Computed values

La6As2Se3S [C2] was studied in PET-OMat-S (machine-learned potential), where its lowest Γ-point phonon frequency excluding acoustic modes (imaginary reported as negative) equals 72.94 cm^-1.
CuRh$_4$Sb$_3$Sr$_2$ [P$\bar{4}$m2] was studied in r²SCAN (remark: metallic, and in good metals electrons carry most of the heat), where its Pugh ratio (K/G) equals 3.44, its speed of sound (longitudinal) equals 4.30 km s⁻¹, its transverse sound velocity equals 1.97 km s⁻¹, its v$_m$ equals 2.22 km s⁻¹, its T$_D$ equals 240 K and its minimum lattice thermal conductivity equals 0.60 W/(m K).
Ru$_2$TaV$_3$ [P4/mmm] was studied in PET-OMAD-S (machine-learned potential), where its Hill shear modulus equals 77.99 GPa, its Hill-averaged Young's modulus equals 209.7 GPa, its stiffness matrix element C11 equals 312.7 GPa, its stiffness matrix element C12 equals 192.7 GPa, its stiffness matrix element C13 equals 170.2 GPa and its stiffness matrix element C33 equals 334.2 GPa.
Measurements on Mo (Im-3m) find a shear modulus of 126 GPa (polycrystal, 293 K), a Young's modulus of 317 GPa (polycrystal, as-rolled), a C11 of 460 GPa (bcc), a C12 of 176 GPa (bcc, single crystal, 298 K), a C44 of 110 GPa (bcc, single crystal, 298 K) and a Poisson's ratio of 0.305 (treated as isotropic solid). bcc molybdenum was studied in SevenNet-0 (machine-learned potential), where its Hill shear modulus equals 15.98 GPa, its Hill-averaged Young's modulus equals 46.95 GPa, its stiffness matrix element C11 equals 321.0 GPa, its stiffness matrix element C12 equals 217.3 GPa, its stiffness matrix element C44 equals 5.20 GPa and its ν$_{VRH}$ equals 0.469.
As$_4$HgIn$_4$Te [R3m] was studied in GGA-PBEsol, where its ΔH$_f$ equals -0.2 eV per atom.
Within HSE, CaGaMnO$_5$Sr [C2] is found to have a maximum magnitude of the atomic-sphere moment μ(Mn) of 3.25 μB.
In the lab, Ce2C3 (I-43d) shows a Debye temperature of 344 K (296 K, neutron diffraction). cerium sesquicarbide [I$\bar{4}$3d] was studied in r²SCAN (remark: metallic, and in good metals electrons carry most of the heat), where its Pugh ratio (K/G) equals 1.64, its speed of sound (longitudinal) equals 5.59 km s⁻¹, its transverse sound velocity equals 3.24 km s⁻¹, its v$_m$ equals 3.60 km s⁻¹, its T$_D$ equals 436 K and its minimum lattice thermal conductivity equals 1.1 W/(m K).
Hf$_2$IrN$_2$ [I4/mmm] was studied in r²SCAN, where its spectral width of the hyperbolic regime equals 0.76 eV and its mean imaginary part of the interband dielectric function from 800 to 2500 nm equals 2.6.
Within WC, V2MoMn [F-43m] is found to have an electronic density of states near the Fermi level (within about 0.2 eV) of 0.554 states/eV per atom and a mean Fermi velocity ⟨v$_F$⟩ of 4.869 10⁵ m/s.
Within r2SCAN+rVV10 with HSE06 band edges, a missing Mo atom (v$_\text{Mo}$) in MoSe$_{16}$W$_7$ [P$\bar{6}$m2] is found to have a luminescence band width at 300 K for capture of an electron by the defect with charge 0 of 0.18 eV.
Ni3Ir2B2 [C2/m] was studied in r²SCAN, where its theoretical electronic band gap equals 0.0 eV.
Within r2SCAN+rVV10, zinc citrate dihydrate [P$\bar{1}$] is found to have a Pugh ratio (K/G) of 1.61, a speed of sound (longitudinal) of 3.95 km s⁻¹, a transverse sound velocity of 2.30 km s⁻¹, a v$_m$ of 2.55 km s⁻¹, a T$_D$ of 363 K and a minimum lattice thermal conductivity of 1.1 W/(m K).
La2PbTiO6 [R3] was studied in HSE06+BSE (remark: doubtful), where its lowest direct exciton binding energy equals 0.551 eV, its E$_X$ (lowest bright state) equals 3.223 eV, its E$_{onset}$ (α = 10 μm⁻¹) equals 3.139 eV, its R at 589 nm equals 17.47 % and its optical constant n at 589 nm equals 2.436.
The Ti–Mg complex (Ti$_\text{Hf}$–Mg$_\text{Hf}$) in monoclinic hafnium oxide was studied in HSE (remark: Mg_Hf–Ti_Hf(-4) may not be converged), where its association energy for n-type limit, E$_F$ = E$_c$ (positive if bound) equals -0.69 eV.
an orthorhombic Ni$_2$Si (001)/tetragonal Pt$_2$Si (101) stack was studied in r2SCAN+rVV10, where its separation work equals 3.16 J m⁻², its minimum distance across the interface d$_{min}$ equals 2.29 Å and its work function difference (Ni$_2$Si minus Pt$_2$Si) equals -0.47 eV.
a TaN (10$\bar{1}$1) (P$\bar{6}$m2)/cubic ZnAl$_2$O$_4$ (110) stack, coincidence cell 2 was studied in r2SCAN+rVV10, where its minimum distance across the interface d$_{min}$ equals 1.96 Å and its dipole-induced potential shift at the interface equals -0.168 eV.
Within r²SCAN, Mo2Co3Ga [P63/mmc] is found to have a magnetization M of 1.0 μ_B/atom.
Within r²SCAN, the vacancy–O complex (v$_\text{F}$–O$_\text{F}$) in calcium fluoride [Fm$\bar{3}$m] is found to have an association energy for (O$_\text{F}$–v$_\text{F}$)$^{•}$ from O$_\text{F}^{×}$ + v$_\text{F}^{•}$ (positive if bound) of 0.17 eV, an association energy for (O$_\text{F}$–v$_\text{F}$)$^{×}$ from O$_\text{F}$′ + v$_\text{F}^{•}$ (positive if bound) of 0.68 eV, an association energy for (O$_\text{F}$–v$_\text{F}$)′ from O$_\text{F}$′ + v$_\text{F}^{×}$ (positive if bound) of 0.06 eV and an association energy for (O$_\text{F}$–v$_\text{F}$)′′ from O$_\text{F}$′ + v$_\text{F}$′ (positive if bound) of -0.58 eV.
Ti2PtNiGe2 [R3m] (+1% uniaxial strain along [0001]) was studied in SevenNet-l3i5 (machine-learned potential), where its mean atomic volume equals 16 Å³/atom.
Within r2SCAN+rVV10, As$_3$La$_4$Sb [Pmmm] is found to have a color coordinate L* of 64, a redness (a*) of 3, a CIE b* of -3 and a chroma C* of 4.
glassy SiO$_2$-B$_2$O$_3$ (27.4 mol% B$_2$O$_3$, balance SiO$_2$) was studied in r2SCAN+rVV10 (remark: a learned potential made the glass; the cells have voids), where its mean Born charge of B equals 2.20 e, its mean Born charge of O equals -1.56 e and its mean Born charge of Si equals 3.22 e.
Within HSE, a substitutional Ca impurity at the Sn site (Ca$_\text{Sn}$) in tetragonal rutile tin dioxide (remark: another spin is within 0.1 eV) is found to have a total magnetic moment in charge state +1 of 3 μB.
Within r²SCAN, HfPt$_9$Sc$_2$ [P4/mmm] is found to have a g(E$_F$) of 0.55 per eV per atom.
A substitutional F impurity at the Se site (F$_\text{Se}$) in zinc-blende beryllium selenide [F$\bar{4}$3m] (under the most favorable growth conditions for the defect) was studied in r2SCAN with HSE06 band edges, where its ΔE$_f$(q = +1) with the Fermi energy at the VBM equals 0.38 eV, its ΔE$_f$(q = -1) with the Fermi energy at the VBM equals 6.11 eV and its ΔE$_f$(q = -2) with the Fermi energy at the VBM equals 10.14 eV.
AuBiPd$_2$ [Fm$\bar{3}$m] was studied in SCAN+rVV10, where its electronic density of states near the Fermi level (within about 0.2 eV) equals 0.346 states/eV per atom and its mean Fermi velocity ⟨v$_F$⟩ equals 8.381 10⁵ m/s.
A small hole polaron in calcium dodecahydro-closo-dodecaborate [C2/c] was studied in r²SCAN, where its stabilisation energy of the self-trapped state equals 0.61 eV, its E$_t$ − E$_v$ equals 1.70 eV, its lattice distortion energy equals 1.09 eV and its activation energy for hopping equals 0.61 eV.
C$_7$H$_7$NO$_4$S [P2$_1$/c] was studied in r2SCAN+rVV10, where its energy above the convex hull equals 403 meV atom⁻¹, its atomisation energy per atom equals 4.72 eV per atom and its crystallographic density D$_x$ equals 1.72 g/cc.
Within r²SCAN, Mn$_6$Sn$_6$Tb [P6/mmm] is found to have an interband imaginary permittivity ε″ at 0.5 eV of 78, an interband imaginary permittivity ε″ at 0.75 eV of 50, an interband imaginary permittivity ε″ at 1 eV of 46, an interband imaginary permittivity ε″ at 1.25 eV of 30, an interband imaginary permittivity ε″ at 1.5 eV of 26 and an interband imaginary permittivity ε″ at 2 eV of 19.
Within r²SCAN, the (1 0 1) surface of Br$_4$SeTl$_2$ [I4/mmm] is found to have a surface ionization energy of 5.5 eV.
Within r2SCAN+rVV10, rubidium hexaiodoplatinate [Fm$\bar{3}$m] is found to have a V$_{zz}$(Rb) of 0.00 ×10²¹ V/m², a V$_{zz}$(Pt) of 0.00 ×10²¹ V/m², a V$_{zz}$(I) of 80.9 ×10²¹ V/m², an asymmetry parameter of the electric field gradient at I of 0.00, an I quadrupolar coupling constant C$_Q$ (absolute value) of 1346 MHz and a highest NQR transition frequency for I of 404 MHz.
copper sulfate [P$\bar{1}$] was studied in r²SCAN, where its electron effective mass along a direction 11° from [1$\bar{1}$1] equals 7.7 mₑ and its electron effective mass along a direction 18° from [110] equals 16 mₑ.
Experiment gives In0.5Ga0.5N (alloy, wurtzite, P63mc) a band gap of 1.75 eV (film, 295 K, optical absorption). Within r²SCAN, InGaN2 [P-4m2] (+1% biaxial strain in the (100) plane) is found to have a theoretical electronic band gap of 0.5 eV.